When MnSn2 (I4/mcm) is measured, the ordered moment is 2.33 μB (for Mn, neutron diffraction). MnSn2 (manganese distannide) (space group I4/mcm) was studied in PBE+D3, where its spin moment of Mn equals 2.36 μB.
When MnPd (P4/mmm) is measured, the ordered moment is 4.4 μB (for Mn, neutron diffraction). MnPd (space group Pm-3m) was studied in PBE+D3, where its spin moment of Mn equals 3.70 μB.
Within HSE06, Mn2ZnAs2 (space group P-3m1) is found to have a spin moment of Mn of 4.25 μB.